{"formula": "CH (P21/c, 24 atoms per cell, 120 K, diffraction)", "source": "measured", "conventional cell volume [Å³]": 200.9}
{"formula": "Ru2Ge3 (Ru2Sn3 type, high-temperature, P-4c2, Z = 4, 1073 K)", "source": "measured", "conventional cell volume [Å³]": 327.8}
{"formula": "VSe2 (octahedral, P-3m1, 3 atoms per cell, metal-rich sample)", "source": "measured", "conventional cell volume [Å³]": 59.4}
{"formula": "Sr5Sn2As6 (Pbam, 26 atoms per cell, 150 K, diffraction)", "source": "measured", "conventional cell volume [Å³]": 748.9}
{"formula": "NdCl3O12 (P63/m, Z = 2, diffraction)", "source": "measured", "conventional cell volume [Å³]": 440.9}
{"formula": "C8H8N2O3S (P-1, 44 atoms per cell, 293 K, diffraction)", "source": "measured", "conventional cell volume [Å³]": 447.5}
{"formula": "Ti3SiC2 (P63/mmc, Z = 2, diffraction)", "source": "measured", "conventional cell volume [Å³]": 142.7}
{"formula": "KF (Fm-3m, 8 atoms per cell)", "source": "measured", "conventional cell volume [Å³]": 148.9}
{"formula": "NaTaO3 (perovskite, Pm-3m, 5 atoms per cell)", "source": "measured", "conventional cell volume [Å³]": 58.41}
{"formula": "Y2SiO5 (C2/c, 64 atoms per cell, diffraction)", "source": "measured", "conventional cell volume [Å³]": 885.3}
{"formula": "TiH2 (cubic, Fm-3m, Z = 4, 300 K)", "source": "measured", "conventional cell volume [Å³]": 89.61}
{"formula": "CrOF3 (P41, Z = 4)", "source": "measured", "conventional cell volume [Å³]": 238.8}
{"formula": "CuCO6N2H7Cl (Pnma, 72 atoms per cell, 150 K, diffraction)", "source": "measured", "conventional cell volume [Å³]": 720.3}
{"formula": "TiSb2 (C16, I4/mcm, 12 atoms per cell)", "source": "measured", "conventional cell volume [Å³]": 257.1}
{"formula": "ZnH10C6S2N4O4 (Pbcn, Z = 4, 293 K, diffraction)", "source": "measured", "conventional cell volume [Å³]": 1165}
{"formula": "SmTiGe (P4/nmm, 6 atoms per cell, powder X-ray diffraction)", "source": "measured", "conventional cell volume [Å³]": 128.7}
{"formula": "GdB2Ir2 (Fddd, 40 atoms per cell, diffraction)", "source": "measured", "conventional cell volume [Å³]": 582.5}
{"formula": "C12H8INO2 (Fdd2, 192 atoms per cell, 293 K, diffraction)", "source": "measured", "conventional cell volume [Å³]": 2235}
{"formula": "KPO3 (Pnma, Z = 4, diffraction)", "source": "measured", "conventional cell volume [Å³]": 342.3}
{"formula": "Ba (bcc, Im-3m, 2 atoms per cell, 298 K)", "source": "measured", "conventional cell volume [Å³]": 125.8}
{"formula": "YAl2 (MgCu2 type (C15), Fd-3m, 24 atoms per cell)", "source": "measured", "conventional cell volume [Å³]": 485.6}
{"formula": "Al9Mn3Si (β, hexagonal, P63/mmc, Z = 2)", "source": "measured", "conventional cell volume [Å³]": 378.6}
{"formula": "GdPdMg (P-62m, 9 atoms per cell)", "source": "measured", "conventional cell volume [Å³]": 196.9}
{"formula": "CdHClO (P63mc, Z = 2, diffraction)", "source": "measured", "conventional cell volume [Å³]": 119}
{"formula": "YbNiSb (F-43m, 12 atoms per cell, diffraction)", "source": "measured", "conventional cell volume [Å³]": 242.7}
{"formula": "NaZnSb (tetragonal PbClF (Cu2Sb) type, P4/nmm, 6 atoms per cell, single crystal, 173 K, single-crystal X-ray diffraction)", "source": "measured", "conventional cell volume [Å³]": 146.1}
{"formula": "GdAgSb2 (P4/nmm, Z = 2, polycrystal, quoted from Sologub et al.)", "source": "measured", "conventional cell volume [Å³]": 193.7}
{"formula": "K3Ni2F7 (Sr3Ti2O7 type, I4/mmm, 24 atoms per cell)", "source": "measured", "conventional cell volume [Å³]": 339.7}
{"formula": "C3HClS (P21/c, Z = 8, 123 K, diffraction)", "source": "measured", "conventional cell volume [Å³]": 717}
{"formula": "SiC (carborundum I (B7), R3m, hexagonal axes, 30 atoms per cell)", "source": "measured", "conventional cell volume [Å³]": 316.7}
{"formula": "CoRh2O4 (spinel, Fd-3m, 56 atoms per cell, quenched from 1273 K, X-ray diffraction)", "source": "measured", "conventional cell volume [Å³]": 614.3}
{"formula": "CdSiP2 (chalcopyrite, I-42d, Z = 4, 298 K)", "source": "measured", "conventional cell volume [Å³]": 336.3}